DFT results

1. O14P4Sn3 [P2_1/c]: r2SCAN distance to the next valence band 0.00 eV
2. In4PtRhSc2 [Amm2]: r2SCAN reflectance (450 nm) 54 %, reflectance (550 nm) 50 %, reflectance (633 nm) 53 %, reflectance (650 nm) 54 %
3. CH3O4PZn [R-3]: r2SCAN+rVV10 volume 9.3 Å³/atom; vs measured: volume 9.55 Å³/atom (296 K, diffraction)
4. N2SrZr [I-42d]: r2SCAN energy of formation -1.48 eV/atom